Simulation summary

Within r2SCAN+rVV10, Sr₃Mg₂Au₂Te₂ [R3̄m, No. 166] is found to have a computed band gap of 0.00 eV. Within DFT-HSE06, ordered CsMg₀.₅Hg₀.₅F₃ [Fm3̄m, No. 225] is found to have a computed minimum direct band gap of 5.04 eV, a ρ of 5.95 g/cm^3 and an energy relative to competing phases of 11 meV per atom. KH [Fm-3m] was studied in DFT-r2SCAN, where its V/N equals 22.2 A^3/atom. In experiments on it, the volume is 23.15 Å³/atom (diffraction). Within DFT-PBE, YHSe [P6̄2m, No. 189] is found to have a ρ of 5.23 g/cm^3, an energy relative to competing phases of 178 meV per atom and a crystal binding energy relative to isolated atoms of 4.30 eV per atom. akimotoite (MgSiO₃) [R3̄, No. 148] (at a pressure of 9 GPa) was studied in DFT-PBEsol, where its V/N equals 8.5 A^3/atom. In the lab, MgSiO3 (R-3) at ambient pressure shows a volume of 8.75 Å³/atom (diffraction). α-La₂S₃ was studied in DFT-r2SCAN, where its V/N equals 25.3 A^3/atom. Measurements on it find a volume of 25.78 Å³/atom (diffraction). Within SevenNet-0+D3(BJ) (machine-learned potential), NaCl (remark: without LO-TO splitting) is found to have a maximum zone-center phonon frequency (no LO-TO splitting) of 170 cm-1. Measurements on NaCl (Fm-3m) find a highest zone-centre phonon of 164 cm⁻¹ (film, far-infrared transmission). BaBr₂F [Cmce, No. 64] was studied in r2SCAN+rVV10, where its ΔE_f equals -2.58 eV per atom. Li2HgO2 [I4/mmm] was studied in DFT-r2SCAN, where its ΔE_f equals -1.36 eV per atom. Within DFT-PBE, NiPd [I4₁/amd, No. 141] is found to have a net magnetic moment μ of 0.52 Bohr magnetons per atom. Within DFT-r2SCAN, PdS [P6₃/mmc, No. 194] (constrained to the NiS lattice) is found to have a D(E) averaged from about 0.2 eV below to about 0.2 eV above E_F of 0.342 states/eV per atom, an average Fermi velocity of 4.753 10⁵ m/s, a direction-averaged ω_p of 5.122 eV, an intraband plasma frequency ω_p (E ∥ ab) of 4.142 eV, a Drude plasma energy ħω_p along the c axis of 6.663 eV and a direction-averaged ρλ of 12.86 10⁻¹⁶ Ω m². The (111) facet of Li₅Pd₈Pb₃ [Pm3̄m, No. 221] was studied in r2SCAN+rVV10, where its surface energy γ equals 1.21 J m-2. Li₃Ta₂VO₉ [P3c1, No. 158] was studied in DD-r2SCANH with spin-orbit coupling, where its computed band gap equals 4.28 eV. Sc₅InN₆ [C2/m, No. 12] was studied in DFT-PBE, where its computed minimum direct band gap equals 1.234 eV. chalcopyrite CdSnAs₂ was studied in DFT-HSE06, where its computed minimum direct band gap equals 0.28 eV. In the lab, it shows a band gap of 0.26 eV (chalcopyrite, 298 K). Within RPBE against the same mixture, L12 ScPt₃ (compare: mixture) is found to have a RPBE formation energy with respect to the mixture of competing phases of -122 meV per atom. CaLaReH₆ [F4̄3m, No. 216] was studied in r2SCANh, where its net magnetic moment μ equals 0.00 Bohr magnetons per atom. Within DFT-PBE, LiZnMn₂Se₄ [I4̄, No. 82] is found to have a maximum local moment m_max of 3.82 Bohr magnetons, a magnetic polarization J of 0.00 T, an abs((N_↑ − N_↓)/(N_↑ + N_↓)) at E_F of 0.0 % and an E(lowest non-FM order) − E(FM) of -12.5 meV per magnetic atom. Within GFN1-xTB (tight binding), GaP (+1.5% (001) biaxial strain) is found to have an E(ε) − E(0) of 3.261 meV per atom and a mean biaxial stress (tension positive) of 1.519 GPa. Li₂SrNi₂Si₂ [R3̄m, No. 166] was studied in DFT-r2SCAN, where its V/N equals 17.0 A^3/atom. NaHg₂O₂Cl [Cccm, No. 66] was studied in r2SCAN+rVV10, where its net magnetic moment μ equals 0.00 Bohr magnetons per atom. Pd₂AuCuSn [P3m1, No. 156] was studied in DFT-r2SCAN, where its ΔE_f equals -0.13 eV per atom. Within DFT-r2SCAN, Hg₂PdF₄ [Immm, No. 71] is found to have an optical dielectric constant of 4.01. Within DFT-r2SCAN, Pd (+2.25% biaxial (001) strain at constant perpendicular cell length) is found to have a D(E) averaged from about 0.2 eV below to about 0.2 eV above E_F of 2.152 states/eV per atom, an average Fermi velocity of 2.751 10⁵ m/s, a direction-averaged ω_p of 6.965 eV, an intraband plasma frequency ω_p (E ∥ ab) of 6.970 eV, a Drude plasma energy ħω_p along the c axis of 6.953 eV and a direction-averaged ρλ of 4.615 10⁻¹⁶ Ω m². Experimentally, unstrained Pd (Fm-3m) has a plasma energy of 6.5 eV (crystalline, Drude range up to 0.16 eV, damping 0.16 eV, optical), a plasma energy of 5.46 eV (Drude fit by eye to infrared optical constants) and a plasma energy of 5.5 eV.